{"formula": "intermetallic Sc4Fe2In5", "sg": "P2/m, monoclinic", "xc": "r2SCAN + spin-orbit coupling", "spin magnetisation [T]": 0.13}
{"formula": "In31TiN32 (indium titanium nitride)", "sg": "Pm-3m, cubic", "xc": "r2SCANh", "net moment [μB/atom]": 0.00}
{"formula": "C16H14N2O3S", "sg": "P-1, triclinic", "xc": "r2SCAN+rVV10", "volume [Å³/atom]": 9.5}
{"formula": "K2AcRhO5 (potassium actinium rhodium oxide)", "sg": "Immm, orthorhombic", "xc": "r2SCAN", "plasma frequency [eV]": 1.51, "rms Fermi velocity [×10⁵ m/s]": 3.15, "resistivity times mean free path [×10⁻¹⁶ Ω m²]": 69.9, "lowest plasma frequency [eV]": 0.09, "highest plasma frequency [eV]": 2.60, "resistivity times mean free path along best axis [×10⁻¹⁶ Ω m²]": 23.6}
{"formula": "LiMn3(HSeO3)6(SeO3)2", "sg": "R-3, rhombohedral", "xc": "HSE06", "computed least direct gap [eV]": 3.27}
{"formula": "cubic Laves phase TiCo2", "case": "+3% biaxial strain in the (110) plane, other dimensions held", "xc": "MEAM (force field)", "energy relative to the unstrained cell [meV/atom]": 27.93, "mean in-plane stress, positive in tension [GPa]": 11.45}
{"formula": "intermetallic Sc4NiRh2Pd", "sg": "R-3m, rhombohedral", "xc": "r2SCAN", "colour CIELAB (L*)": 69, "colour CIELAB (a*)": 11, "colour CIELAB (b*)": 12, "colour CIELAB (C*)": 17}
{"formula": "BaSrTcO5", "sg": "Pnma", "xc": "r2SCAN", "energy of formation [eV/atom]": -2.46}
{"formula": "TbScO3 (terbium scandium oxide)", "sg": "Pnma, orthorhombic", "case": "on the r2SCAN structure", "measured": "TbScO3 (Pnma): optical gap = 5.61 eV (extrapolated as a direct edge, at an unstated temperature, by spectroscopic ellipsometry, on a film)", "xc": "B3LYP", "remark": "4f levels left out", "computed least direct gap [eV]": 6.59}
{"formula": "ordered Zr0.5Ti0.5O2", "sg": "P2/c, monoclinic", "xc": "r2SCAN + spin-orbit coupling", "valence spin splitting [meV]": 0.00, "valence spin splitting coefficient α [eV Å]": 0.00, "conduction spin splitting [meV]": 0.00, "conduction spin splitting coefficient α [eV Å]": 0.00}
{"formula": "Ca3Ga2P4 (calcium gallium phosphide)", "sg": "C2/c, monoclinic", "case": "Ca_Ga defect, in the growth that favours it most", "xc": "r2SCAN with HSE06 band edges", "formation energy with Fermi level at valence band top (charge +1) [eV]": 2.75, "formation energy with Fermi level at valence band top (charge 0) [eV]": 1.99, "formation energy with Fermi level at valence band top (charge -1) [eV]": 2.01}
{"formula": "CeGaBr (cerium gallium bromide)", "sg": "P-3m1, trigonal", "xc": "r2SCAN+rVV10", "energy above hull [meV/atom]": 0.0, "cohesive energy [eV/atom]": 4.37, "density [g/cm³]": 5.65}
{"formula": "La3V2N6", "sg": "I4/mmm", "case": "(101) surface, ending in VN over N", "xc": "r2SCAN", "tensile surface stress averaged over directions [N/m]": 2.7}
{"formula": "AgNbSe3 (silver niobium selenide)", "sg": "Cmcm, orthorhombic", "xc": "TPSS", "density of states within about 0.2 eV of the Fermi level [states/eV per atom]": 0.104}
{"formula": "Bi2Ge3S6", "sg": "C2/m, monoclinic", "xc": "r2SCAN", "hole mass (along [101]) [m_e]": 0.31, "hole mass (along b) [m_e]": 0.54, "hole mass (at 22° from [10−1]) [m_e]": 0.85}
{"formula": "Ca3N2 (calcium nitride)", "sg": "P-3m1, trigonal", "case": "(10-11) surface plane, 8.9 Å film", "measured": "bulk Ca3N2 (α, anti-bixbyite, Ia-3): band gap = 1.55 eV", "xc": "LDA", "computed smallest direct gap [eV]": 1.273}
{"formula": "intermetallic NaSrHgBi", "sg": "F-43m, cubic", "xc": "WC", "remark": "doubtful: the gap is so narrow that the bands may be inverted", "mean electron mass [m_e]": 0.17}
{"formula": "Ti7VN8 (titanium vanadium nitride)", "sg": "Fm-3m, cubic", "case": "at 300 K", "xc": "r2SCAN", "median free path (heat carriers) [nm]": 300, "median speed (heat carriers) [km/s]": 5.2, "median lifetime (heat carriers) [ps]": 44}
{"formula": "Nb3RhN (niobium rhodium nitride)", "sg": "Cmcm, orthorhombic", "xc": "r2SCAN", "plasma frequency [eV]": 3.60, "rms Fermi velocity [×10⁵ m/s]": 3.09, "resistivity times mean free path [×10⁻¹⁶ Ω m²]": 12.6, "lowest plasma frequency [eV]": 3.16, "highest plasma frequency [eV]": 4.22, "resistivity times mean free path along best axis [×10⁻¹⁶ Ω m²]": 9.86}
{"formula": "RbCuInF6 (rubidium copper indium fluoride)", "sg": "Imma, orthorhombic", "xc": "r2SCAN+U", "energy above hull [meV/atom]": 30, "density [g/cm³]": 4.11}
{"formula": "rutile GeO2", "case": "Cl_O defect, in the growth that favours it most", "xc": "r2SCAN with HSE06 band edges", "remark": "further charges may be stable", "formation energy with Fermi level in mid gap [eV]": 3.18}
{"formula": "La2Hf2O5Te2", "sg": "I4/mmm", "case": "at 600 K", "xc": "r2SCAN+rVV10", "lattice thermal conductivity (a) [W/(m K)]": 4.5, "lattice thermal conductivity (b) [W/(m K)]": 4.5, "lattice thermal conductivity (c) [W/(m K)]": 1.3}
{"formula": "intermetallic MgZr5Zn6", "sg": "Immm, orthorhombic", "xc": "r2SCAN", "reflectance (450 nm) [%]": 53, "reflectance (550 nm) [%]": 54, "reflectance (633 nm) [%]": 55, "reflectance (650 nm) [%]": 56}
{"formula": "BaLaAgTe2Se", "sg": "Cmcm, orthorhombic", "xc": "r2SCAN+rVV10 and r2SCAN", "mean longitudinal polar phonon [meV]": 19}